Calculated properties

| compound | space group | system | measured | theory | remark | electron band mass [mₑ] |
|---|---|---|---|---|---|---|
| rhombohedral copper indium disulfide | R3m | - | CuInS2 (I-42d): electron mass 0.16 m_e | r2SCAN meta-GGA | - | 0.12 |
| tetragonal CaPbMo2O8 | I-4 | - | - | DFT (PBEsol) | - | 2.03 |
| tetragonal Mg2SnSiAs4 | I-4 | (100) plane strained biaxially by -2% | - | DFT (PBEsol) | - | 0.11 |
| monoclinic K3PrNd2S6 | C2/m | - | - | r2SCAN+rVV10 | - | 0.56 |
| monoclinic K4OsO4 | C2/m | - | - | r2SCAN meta-GGA | - | 15.00 |
| rhombohedral KMg2Cd2As3 | R-3m | - | - | r2SCAN+rVV10 | - | 0.09 |
| C10F8 | P21/c | - | - | r2SCAN+D3(BJ) | doubtful | 7.22 |
| monoclinic C5H4N2S2 | P2_1/m | - | - | HSE12s | - | 1.34 |
| CuZnTi(PO4)3 | R3c | - | - | r2SCAN meta-GGA | - | 12.00 |
| YZrNO2 | I212121 | at 12 GPa | - | HSE06 hybrid DFT | - | 0.54 |
| Rb2HgCdF6 | Fm-3m | - | - | r2SCAN meta-GGA | - | 0.45 |
| tetragonal Rb2MoOCl5 | I4mm | (110) plane strained biaxially by +1% | - | OFR2 | doubtful | 2.03 |
| rhombohedral rubidium dibromoiodate | R-3m | +2.4% strain applied along the [0001] axis | - | DFT-LDA | - | 0.66 |
| monoclinic ordered Cs0.4Li0.6H | C2/m | - | - | mTASK | - | 0.97 |
| rhombohedral K8OBr3Cl3 | R-3m | - | - | r2SCAN+rVV10 | - | 0.57 |
| rhombohedral copper cyanide | R3m | - | - | r2SCAN+rVV10 | - | 0.50 |